DFT results

Formula  Space group  System  experimental value  Method  Remark  Result
C₅H₆MnN₈  Fdd2  -  volume 11.26 Å³/atom (103 K, diffraction)  r²SCAN+rVV10  -  mean atomic volume 10.7 Å3/atom
ordered Hg₀.₂₅Cd₀.₇₅Te  I-42m  Te-on-Hg antisite defect, in the growth limit that most favours this defect  -  r²SCAN+rVV10 with HSE06 band edges  further charges may be stable  defect formation energy of the +2 charge state for E_F at the valence band edge 0.96 eV; defect formation energy of the +1 charge state for E_F at the valence band edge 1.06 eV; defect formation energy of the 0 charge state for E_F at the valence band edge 1.44 eV; defect formation energy of the -1 charge state for E_F at the valence band edge 2.61 eV; defect formation energy of the -2 charge state for E_F at the valence band edge 3.70 eV
La₂AgZn₃  Cm  -  -  r²SCAN  -  mass density 7.063 g/cc; average nearest-neighbor distance ⟨d_NN⟩ 2.826 Å; lattice parameter a 10.63 Å; b-axis lattice constant 4.676 Å; cell parameter along the c axis 7.512 Å; angle β between the conventional lattice vectors a and c 132.9 deg
Ba₃CaTe₂O₉  P-3m1  -  -  r²SCAN  -  density of states at the Fermi level 0.010 per eV per atom
Ca₂MgMoO₆  P2₁/c  -  -  r²SCAN  -  m_e*[010] 1.5 m_e; electron m* at 5° relative to the a axis 1.9 m_e; electron effective mass at 5° from c* 2.5 m_e
lanthanum aluminate  Cmcm  La monovacancy, 4a site at (0, 0, 0)  -  r²SCAN with HSE06 band edges  -  number of unpaired electrons per defect of charge -2 1; number of unpaired electrons per defect of charge -3 0.00
Y4C5  Pbam  C and Y on each other's sites, charge: 0  -  r²SCAN  ends as another defect, in which an exchanged atom lies far from the site that it was given  antisite pair formation energy (nearby sites) 7.42 eV
B1 magnesium oxide  -  substitutional Li impurity at the Mg site  -  the study of a defect (r²SCAN, against HSE06's band edges, with one trapped carrier's self-interaction removed)  -  defect formation energy E_f (E_F at midgap, most favorable chemical potentials) -0.76 eV
NiTi2NbN5  P21  -  -  r²SCAN  -  mean atomic volume 9.9 Å3/atom
TiCoZnSb₂  Pm  -  -  r²SCAN+rVV10  -  mean atomic volume 20.1 Å3/atom
PtP2O6F2  P-3  holes  -  r²SCAN with spin–orbit coupling  The holes are so heavy that they may hop rather than move in bands, which the calculation assumes  highest power factor normalised by the relaxation time at 300 K 9.3 ×10¹⁰ W/(m K² s); highest power factor normalised by the relaxation time at 600 K 9.8 ×10¹⁰ W/(m K² s); highest power factor normalised by the relaxation time at 900 K 9.5 ×10¹⁰ W/(m K² s)
CuAlS2  P-4m2  Al on Cu's site  -  r²SCAN with HSE06 band edges  further charges may be stable  ZPL energy for hole capture by the 0 charge state 1.66 eV; relaxation energy E_rel (hole capture, initial charge 0) 0.89 eV; ⟨ħω⟩ (h⁺ capture, initial q = 0) 33 meV; Huang–Rhys factor S (lower bound, hole capture, q = 0) 27.5; ΔE_b (classical, nonradiative hole capture, q = 0) 0.16 eV; free-to-bound emission peak (radiative hole capture, initial q = 0) 0.76 eV
KMnCr₂O₈  P-1  -  -  r²SCAN+U  -  heat of formation -1.87 eV/atom
MnMo₂Cl₁₀  P-1  -  -  r²SCAN+U+rVV10  -  magnetization 0.036 T
KUCuS3  Cmcm  +1.5% uniaxial strain along [001]  -  BEEF-vdW  -  density of electronic states g(E) within roughly 0.4 eV on either side of the Fermi level 0.639 states/eV per atom; near-E_F spin polarization 99.68 %; largest single-site spin moment (m_max) 2.065 μ_B
LiScS₂  R-3m  p-type transport  -  HSE06 with spin–orbit coupling  -  thermoelectric power at 300 K and a carrier density of 1e+18 cm⁻³ 555 μV/K; thermoelectric power at 300 K and a carrier density of 1e+19 cm⁻³ 363 μV/K; thermoelectric power at 300 K and a carrier density of 1e+20 cm⁻³ 199 μV/K; thermoelectric power at 300 K and a carrier density of 1e+21 cm⁻³ 72 μV/K
Pd₅Ga  Cmmm  -  -  r²SCAN  -  PDOS(E_F) of palladium 4d orbitals per eV per atom of Pd 0.96; PDOS(E_F) of gallium 4s orbitals per eV per atom of Ga 0.098; PDOS(E_F) of gallium 4p orbitals per eV per atom of Ga 0.15
Be₂Zn₃S₃Te₂  R3m  -  -  SG4  -  electron effective mass 0.19 m_e
In(110)/CaH₂(100) contact  -  -  -  r²SCAN+rVV10 with HSE06 band edges  this method failed a lab check: a barrier's change between two metals on one substrate  electron barrier height 1.76 eV; hole barrier height 2.37 eV
bismuth titanate  Aea2  -  -  r²SCAN  signs depend on the cell's orientation  SHG coefficient d33 -16.4 pm/V; SHG coefficient d32 -2.74 pm/V; SHG coefficient d31 0.53 pm/V
CaFeZnP  P4/nmm  -  -  r²SCAN  -  modulus of rigidity (G) 23.4 GPa; Young's modulus 61.6 GPa; Poisson coefficient 0.32; mass density 4.24 g/cc; bulk modulus (K) 55.7 GPa; universal elastic anisotropy (A_U) 1.9
K₂MnCl₄Br₂  I4/mmm  (001)-plane biaxial strain: +1.2%  -  LDA  -  magnetic moment 0.33 Bohr magnetons per atom
Mn₃Ni₉Ga₄  P4/mmm  -  -  r²SCAN  -  density of states at the Fermi level 0.37 per eV per atom
La₂O₂(SeO₃)  Pc  -  -  r²SCAN  -  largest linear electro-optic coefficient 2.59 pm/V; maximum electro-optic figure of merit n³r 18.3 pm/V; highest n³r normalized by the relative permittivity in the field direction 0.98 pm/V
gallium niobate  C2/m  -  -  r²SCAN  -  average linear thermal expansion coefficient at 200 K 2.8 10⁻⁶/K; average linear thermal expansion coefficient at 300 K 4.0 10⁻⁶/K; average linear thermal expansion coefficient at 400 K 4.6 10⁻⁶/K; average linear thermal expansion coefficient at 500 K 5.0 10⁻⁶/K; average linear thermal expansion coefficient at 700 K 5.4 10⁻⁶/K; average linear thermal expansion coefficient at 1000 K 5.6 10⁻⁶/K
ZrSiSe(001)/SrSiO₃(11-1) stack  -  -  -  r²SCAN+rVV10  this method failed a lab check: work of separation  interfacial work of separation 0.54 J/m^2
alpha-Fe2O3  R-3c  -  bulk modulus 219 GPa (corundum type, single crystal, 300 K, single-crystal X-ray diffraction)  r²SCAN+U  -  compression modulus 215 GPa
Zr5Ge3 on AlSb(110)  -  -  -  r²SCAN  -  interface energy per unit area 1.00 J/m^2
Pt₅Sn  P-62m  -  -  HSE  -  lowest ω_opt(Γ) (< 0 if imaginary) 35.36 cm⁻¹
α-VTeO₄  -  -  -  r²SCAN+U+rVV10 and HSE06  -  static relative permittivity 11.8
CeRh3  Pm-3m  -  -  LAK  -  magnetic moment 0.00 Bohr magnetons per atom
Ac(OH)₂Cl  Pnma  -  -  r²SCAN shifted to the HSE06 gap  -  n (E ∥ a, λ = 589 nm) 1.80; refractive index for 589 nm light polarised parallel to the b-axis 1.80; c-axis refractive index at 589 nm 1.79